Simulation summary

tetragonal CuIn5Se8 in P-4
functional: HSE06
calculated energy band gap: 1.04 eV
experiment: CuIn5Se8 (phase not stated): band gap 1.32 eV (ordered vacancy compound)

ilmenite-type CuVO3 in R-3
functional: HSE06
calculated energy band gap: 1.43 eV

tetragonal Ta3Re2C3 in I4/mmm
functional: GGA-PBE
net magnetization: 0.00 Bohr magnetons per atom

calcite-type MgCO3
functional: GGA-PBEsol
electron band mass: 1.18 m_0

orthorhombic NdNi4Al in Cmmm
functional: r²SCAN
volume: 14.3 Å³ per atom

LiAlS2 in P212121, temperature: 300
functional: self-consistent phonons (a learned potential corrected by PBEsol, on DFT's structure as the potential relaxed it when warm)
minimum static SCPH frequency in the superlattice at 300 K with a PBEsol-corrected potential: 50 cm-1
static ω_min of the cell-doubling modes (SCPH, 300 K, PBEsol-corrected potential): 53 cm-1
static SCPH frequency of the lowest Γ-point optical mode at 300 K with a PBEsol-corrected potential: 67 cm-1
SCPH anharmonicity parameter σ for quantum nuclei at 300 K with a PBEsol-corrected interatomic potential: 0.25
average atomic volume at 300 K calculated within SCPH on a PBEsol-corrected potential: 20.43 Å³ per atom
vibrational free energy at 300 K (SCPH, PBEsol-corrected ML potential): 16.2 meV atom⁻¹

half-Heusler HfPtGe
functional: LDA
lowest zone-centre optic mode frequency (negative when imaginary): 176.3 cm-1
direction-averaged optical dielectric constant: 16.67
static refractive index n(0) averaged over directions: 4.083
birefringence Δn (n_e − n_o): 0.000

rhombohedral CdSc2HfO6 in R3
functional: HSE06
calculated energy band gap: 5.22 eV

orthorhombic KVO3 in Cmcm
functional: HSE06
calculated lowest direct bandgap: 4.68 eV
experiment: KVO3 (Pbcm): band gap 3.1 eV (powder, 295 K, diffuse reflectance)

trigonal LiCoFeF6 in P321
functional: r2SCAN+U
density ρ: 3.91 g/cc
energy above the convex hull of competing phases: 28 meV atom⁻¹

tetragonal UFeRuSi2 in P4/nmm
functional: r²SCAN
largest local moment: 2.19 μ_B
saturation magnetization: 0.00 T
spin polarization ratio at the Fermi energy (absolute value): 0.0 %
energy gain of the FM state over the most stable alternative spin configuration: -13.2 meV per magnetic atom

cubic CsPdBr3 in Pm-3m
functional: r2SCAN+rVV10
density ρ: 5.56 g/cc
crystal binding energy relative to isolated atoms: 3.05 eV/atom
electronic DOS g(E_F): 0.238 per eV per atom

Zr3ZnN in Cmcm
functional: r²SCAN
density ρ: 6.85 g/cc
energy above the convex hull of competing phases: -55 meV atom⁻¹
crystal binding energy relative to isolated atoms: 5.68 eV/atom
electronic DOS g(E_F): 0.67 per eV per atom

AlH3 in R-3c, -0.75% biaxial strain in the (0001) plane
functional: GGA-PBEsol
out-of-plane strain normal to (0001): 0.234 %

monoclinic HfPt2S5Te in Cm
functional: r2SCAN+D3(BJ)
volume: 21.5 Å³ per atom

monoclinic ThSe2 in P2_1/m
functional: rev-vdW-DF2
net magnetization: 0.00 Bohr magnetons per atom

hexagonal SiSn in P-6m2, ε_biax = -0.8% in the (0001) plane
functional: PBE0
calculated E_g (direct): 1.510 eV

tetragonal KCd2As2 in I4/mmm
functional: r²SCAN
net magnetization: 0.00 Bohr magnetons per atom

PtTeCl in P21/c
functional: r2SCAN+D4
density ρ: 7.68 g/cc
energy above the convex hull of competing phases: 78 meV atom⁻¹

hexagonal KSnP in P6_3mc
functional: PET-OMAD-S (machine-learned potential)
isotropic shear modulus μ (Hill approximation): 17.40 GPa
Hill-averaged Young's modulus: 43.73 GPa
C11: 56.25 GPa
C12: 20.48 GPa
C13: 16.86 GPa
C33: 49.33 GPa

AgRuO3 in R-3c
functional: GGA-PBE
density ρ: 6.47 g/cc
energy above the convex hull of competing phases: 29 meV atom⁻¹
crystal binding energy relative to isolated atoms: 4.37 eV/atom

trigonal InAl2PAs2 in P3m1, uniaxial strain ∥ [1-100]: -0.75%
functional: HSE06@PBE
calculated E_g (direct): 1.669 eV

theta-TaN in P-6m2, +2.25% uniaxial strain along [1-100], other dimensions held
functional: GGA-PBEsol
lowest zone-centre optic mode frequency (negative when imaginary): 503.2 cm-1

rhombohedral Ni3Sn2P2 in R-3m
functional: r²SCAN
formation energy from the elements: -0.22 eV/atom